| crystal | space group | case | theory | result | measured |
|---|---|---|---|---|---|
| NiMnScGe2 | I-4m2, No. 119 | - | r2SCAN | formation energy relative to the convex hull 53 meV per atom; E_coh per atom 4.46 eV atom⁻¹; electronic DOS g(EF) 0.38 per eV per atom; bare Sommerfeld coefficient 4.45 mJ/(mol K²); theoretical density 6.40 g/cc | - |
| ordered BaS0.5Te0.5 | R-3m, No. 166 | - | PET-OMAD-S (machine-learned potential) | softest optical mode frequency at q = 0 (negative if unstable) 71.03 cm^-1; direction-averaged CLTE at 300 K 15.76 ×10⁻⁶ K⁻¹; mean Gruneisen parameter ⟨γ⟩ (300 K) 1.562; heat capacity Cp at 300 K 49.86 J/(mol K); standard entropy at 298.15 K 90.80 J/(mol K) | - |
| Al4CuRu | C2/m, No. 12 | under uniaxial strain of -3% in the [100] direction | PBEsol+DMFT | Sommerfeld coefficient γ 2.964 mJ/(mol K²) | - |
| Ni3Zr2As3 | Pnma, No. 62 | - | r2SCAN | formation energy relative to the convex hull 0.0 meV per atom; E_coh per atom 5.10 eV atom⁻¹; electronic DOS g(EF) 0.51 per eV per atom; bare Sommerfeld coefficient 9.60 mJ/(mol K²); theoretical density 7.88 g/cc | - |
| ZnV6Sb | Pm-3, No. 200 | - | PBEsol+DMFT | Sommerfeld coefficient γ 59.128 mJ/(mol K²) | - |
| Ca2SrS3 | P-3m1, No. 164 | - | r2SCAN | standard entropy at 298.15 K 178.80 J/(mol K) | - |
| FePd5Se | P4/mmm | - | r2SCAN | formation energy relative to the convex hull 29 meV per atom; E_coh per atom 4.15 eV atom⁻¹; electronic DOS g(EF) 0.57 per eV per atom; bare Sommerfeld coefficient 9.38 mJ/(mol K²); theoretical density 10.07 g/cc | - |
| Sn4Pd2Y3 | C2/m, No. 12 | - | r2SCAN | formation energy relative to the convex hull 75 meV per atom; E_coh per atom 4.53 eV atom⁻¹; electronic DOS g(EF) 0.57 per eV per atom; bare Sommerfeld coefficient 12.15 mJ/(mol K²); theoretical density 7.34 g/cc; formation energy with SOC -0.797 eV atom⁻¹ | - |
| AgMgEr | P-62m, No. 189 | - | r2SCAN | formation energy relative to the convex hull 0.0 meV per atom; electronic DOS g(EF) 0.76 per eV per atom; bare Sommerfeld coefficient 5.37 mJ/(mol K²); theoretical density 7.28 g/cc | - |
| ordered Ti0.5Hf0.5Ir | P4/mmm, No. 123 | at the lattice parameters of ScHfIr2 | PBEsol+DMFT | Sommerfeld coefficient γ 4.860 mJ/(mol K²) | - |
| CoFe3Hf2 | R-3m, No. 166 | - | r2SCAN | formation energy relative to the convex hull 23 meV per atom; E_coh per atom 5.50 eV atom⁻¹; electronic DOS g(EF) 0.53 per eV per atom; bare Sommerfeld coefficient 7.50 mJ/(mol K²); theoretical density 11.26 g/cc; formation energy with SOC -0.268 eV atom⁻¹ | - |
| Au4AgTa | P4/mmm, No. 123 | - | r2SCAN | formation energy relative to the convex hull 14 meV per atom; E_coh per atom 4.16 eV atom⁻¹; electronic DOS g(EF) 0.44 per eV per atom; bare Sommerfeld coefficient 6.18 mJ/(mol K²); theoretical density 17.09 g/cc; formation energy with SOC -0.083 eV atom⁻¹ | - |
| AuPd14Y | P4/mmm, No. 123 | - | r2SCAN | formation energy relative to the convex hull 13 meV per atom; E_coh per atom 4.29 eV atom⁻¹; electronic DOS g(EF) 1.31 per eV per atom; bare Sommerfeld coefficient 49.3 mJ/(mol K²); theoretical density 11.8 g/cc; formation energy with SOC -0.232 eV atom⁻¹ | - |
| YLaTe2 | R3m, No. 160 | - | r2SCAN+rVV10 | formation energy relative to the convex hull 54 meV per atom; E_coh per atom 5.05 eV atom⁻¹; electronic DOS g(EF) 0.37 per eV per atom; bare Sommerfeld coefficient 3.48 mJ/(mol K²); theoretical density 6.36 g/cc; formation energy with SOC -1.649 eV atom⁻¹ | - |
| Zn6MgSc | Amm2, No. 38 | - | r2SCAN | formation energy relative to the convex hull 59 meV per atom; E_coh per atom 2.02 eV atom⁻¹; electronic DOS g(EF) 0.38 per eV per atom; bare Sommerfeld coefficient 7.12 mJ/(mol K²); theoretical density 5.99 g/cc | - |
| In2ZnSe2S2 | C2, No. 5 | - | r2SCAN+rVV10 | vibrational entropy at 50 K 36.4 J/(mol K); vibrational entropy at 100 K 93.8 J/(mol K); vibrational entropy at 200 K 184.8 J/(mol K); vibrational entropy at 298 K 247.8 J/(mol K); vibrational entropy at 600 K 365.4 J/(mol K); vibrational entropy at 1000 K 453.6 J/(mol K) | - |
| SnAg3Ba | I4mm, No. 107 | - | r2SCAN | formation energy relative to the convex hull 61 meV per atom; E_coh per atom 3.07 eV atom⁻¹; electronic DOS g(EF) 0.36 per eV per atom; bare Sommerfeld coefficient 4.30 mJ/(mol K²); theoretical density 7.36 g/cc; formation energy with SOC -0.288 eV atom⁻¹ | - |
| Sr8Ag2Au | C2/m | - | r2SCAN | formation energy relative to the convex hull 37 meV per atom; E_coh per atom 2.37 eV atom⁻¹; electronic DOS g(EF) 0.89 per eV per atom; bare Sommerfeld coefficient 23.1 mJ/(mol K²); theoretical density 3.76 g/cc; formation energy with SOC -0.235 eV atom⁻¹ | - |
| GaCu4La2Si3 | P-4m2, No. 115 | - | r2SCAN | formation energy relative to the convex hull 26 meV per atom; E_coh per atom 4.59 eV atom⁻¹; electronic DOS g(EF) 0.35 per eV per atom; bare Sommerfeld coefficient 8.3 mJ/(mol K²); theoretical density 6.59 g/cc | - |
| Fe2B | I4/mcm | +2.4% biaxial strain in the (001) plane, other dimensions held | PBEsol+DMFT | Sommerfeld coefficient γ 46.44 mJ/(mol K²) | unstrained Fe2B (I4/mcm): Sommerfeld coefficient 10.641 mJ/(mol K²) |
| Ti2Nb2Mo3 | C2/m | - | r2SCAN | formation energy relative to the convex hull 4 meV per atom; E_coh per atom 5.70 eV atom⁻¹; electronic DOS g(EF) 0.96 per eV per atom; bare Sommerfeld coefficient 15.89 mJ/(mol K²); theoretical density 8.21 g/cc | - |
| V2CuSe4 | C2/m, No. 12 | - | PBEsol+DMFT | Sommerfeld coefficient γ 27.510 mJ/(mol K²) | - |
| AlInN2 | Pmn21 | - | PET-OMAD-S (machine-learned potential) | softest optical mode frequency at q = 0 (negative if unstable) 101.7 cm^-1; direction-averaged CLTE at 300 K 3.323 ×10⁻⁶ K⁻¹; mean Gruneisen parameter ⟨γ⟩ (300 K) 0.689; heat capacity Cp at 300 K 71.00 J/(mol K); standard entropy at 298.15 K 66.84 J/(mol K) | - |
| Cu4TiSc | P4/mmm, No. 123 | - | r2SCAN | formation energy relative to the convex hull 15 meV per atom; E_coh per atom 4.23 eV atom⁻¹; electronic DOS g(EF) 0.26 per eV per atom; bare Sommerfeld coefficient 3.66 mJ/(mol K²); theoretical density 6.88 g/cc | - |
| BIT (Bi4Ti3O12) | I-43d, No. 220 | - | r2SCAN+U, harmonic, at constant volume | vibrational heat capacity Cv at 298 K from r2SCAN+U harmonic phonons 372 J/(mol K) | - |
| KLaS2 | R-3m | - | r2SCAN+rVV10 | vibrational entropy at 50 K 14.4 J/(mol K); vibrational entropy at 100 K 47.2 J/(mol K); vibrational entropy at 200 K 102.0 J/(mol K); vibrational entropy at 298 K 138.4 J/(mol K); vibrational entropy at 600 K 206.4 J/(mol K); vibrational entropy at 1000 K 256.8 J/(mol K) | - |
| Ir3Co | Pm-3m, No. 221 | (001) biaxial strain, ε = -2.4% | PBEsol+DMFT | Sommerfeld coefficient γ 16.216 mJ/(mol K²) | - |
| LaNiCu2Ga | Imm2 | - | r2SCAN | formation energy relative to the convex hull 81 meV per atom; E_coh per atom 4.14 eV atom⁻¹; electronic DOS g(EF) 0.51 per eV per atom; bare Sommerfeld coefficient 6.05 mJ/(mol K²); theoretical density 7.64 g/cc | - |
| rock-salt LaP | Fm-3m | - | PBEsol | direction-averaged CLTE at 300 K 9.127 ×10⁻⁶ K⁻¹; mean Gruneisen parameter ⟨γ⟩ (300 K) 1.456; heat capacity Cp at 300 K 47.80 J/(mol K); standard entropy at 298.15 K 66.50 J/(mol K) | heat capacity 44.36 J/(mol K) (single crystal, 300 K, relaxation calorimetry) |
| CuAg2Br6 | P21/c, No. 14 | - | r2SCAN+rVV10 | formation energy relative to the convex hull 18 meV per atom; E_coh per atom 2.48 eV atom⁻¹; electronic DOS g(EF) 0.16 per eV per atom; bare Sommerfeld coefficient 3.33 mJ/(mol K²); theoretical density 5.26 g/cc | - |
| MnMgO4 | C2221, No. 20 | - | r2SCAN+U | formation energy relative to the convex hull 256 meV per atom; electronic DOS g(EF) 0.16 per eV per atom; bare Sommerfeld coefficient 2.22 mJ/(mol K²); theoretical density 3.33 g/cc | - |
| Li2PdAl | F-43m | - | PET-OMAD-S (machine-learned potential) | softest optical mode frequency at q = 0 (negative if unstable) 204.7 cm^-1; direction-averaged CLTE at 300 K 17.97 ×10⁻⁶ K⁻¹; mean Gruneisen parameter ⟨γ⟩ (300 K) 1.469; heat capacity Cp at 300 K 87.80 J/(mol K); standard entropy at 298.15 K 99.64 J/(mol K) | - |